Calculated properties

With r²SCAN+rVV10, we obtain for monoclinic K$_{6}$O$_{3}$Cl [P2$_{1}$/m] a resistivity times mean free path along worst axis of 616 ×10⁻¹⁶ Ω m² and a spin polarisation of current of -100 %.

With HSEsol, we obtain for β-MoGe$_{2}$ (remark: without LO-TO splitting) a highest zone-center phonon of 284 cm-1.

Calculations on beta′-MoO$_{3}$ with DFT (r2SCAN) yield a lowest optical phonon at the zone centre (negative if imaginary) of 40.72 cm⁻¹, a mean electronic relative permittivity of 5.484 and a long-wavelength refractive index (mean over directions) of 2.342. In the lab, MoO3 (Pnma) shows an electronic permittivity of 5.31 and a refractive index of 2.3.

Calculations on Fm-3m KBr(100) on P42/mnm SnO2(110) with r²SCAN+rVV10 yield a work of separation of 0.539 J/m², a shortest distance across of 2.56 Å and an interface dipole of -2.16 eV.

Calculations on Li6Mn2O5F3 [C2/m] with r²SCAN+U yield a bulk modulus of 109 GPa.

With r²SCAN+rVV10, we obtain for orthorhombic ZrZnSr$_{2}$Se$_{5}$ [Cmc2$_{1}$] an energy above hull of 18 meV/atom, a cohesive energy of 4.54 eV/atom and a density of 5.26 g/cm³.

Calculations on GeO2 [Pna21] with DFT (r2SCAN) (remark: doubtful) yield a mean lattice thermal conductivity at 300 K of 7.481 W/(m K) and a mean lattice thermal conductivity at 300 K with a single isotope of each element of 7.550 W/(m K). In experiments on GeO2 (P42/mnm), the thermal conductivity is 52.9 W/(m K) (film, 1100 nm, along c, 300 K, time-domain thermoreflectance).

With DFT (r2SCAN), we obtain for a dilute Ir impurity in rhombohedral ScB$_{9}$N [R$\bar{3}$m] (remark: it replaces Sc) a heat of solution at saturation of 2.54 eV and a change of volume of 0.7 Å³ per solute atom.

Calculations on tetragonal Ti$_{2}$CoGe$_{2}$ [P4/mbm] with DFT (r2SCAN) yield a volume of 14.6 Å³/atom.

Calculations on Ba6NiAu [P-31c] (+2.25% shear strain between [1-100] and [0001]) with DFT (PBEsol) yield a density of states within about 0.4 eV of the Fermi level of 0.921 states/eV per atom, an energy relative to the unstrained cell of 0.601 meV/atom and a shear stress of 0.183 GPa.

Calculations on monoclinic V$_{2}$Ti$_{3}$O$_{9}$ [C2/c] (at 300 K) with r²SCAN+U yield a frequency below which heat is carried (50%) of 86 cm-1 and a frequency below which heat is carried (90%) of 230 cm-1.

Calculations on a (011)-oriented monazite LaPO$_{4}$ surface (O-terminated, with O and La beneath, from the bulk band edges) with hybrid DFT (HSE06) yield a surface electron affinity of 0.75 eV.

With DFT (r2SCAN), we obtain for orthorhombic Sr$_{2}$GeO$_{4}$ [Pna2$_{1}$] (at 300 K) a median free path (heat carriers) of 17 nm, a median speed (heat carriers) of 2.7 km/s and a median lifetime (heat carriers) of 6.1 ps.

With r²SCAN+U, we obtain for triclinic V$_{4}$OF$_{11}$ [P1] an elastic constant (C24) of -11.8 GPa, an elastic constant (C25) of -1.2 GPa, an elastic constant (C26) of 4.7 GPa, an elastic constant (C34) of -17.2 GPa, an elastic constant (C35) of -0.4 GPa and an elastic constant (C36) of -0.7 GPa.

With HSEsol, we obtain for rock-salt VO [Fm$\bar{3}$m] a spin moment of V of 2.10 μB.

Calculations on orthorhombic YLaSb$_{2}$Se$_{6}$ [Pmn2$_{1}$] with DFT (r2SCAN) yield a volume of 27.6 Å³/atom.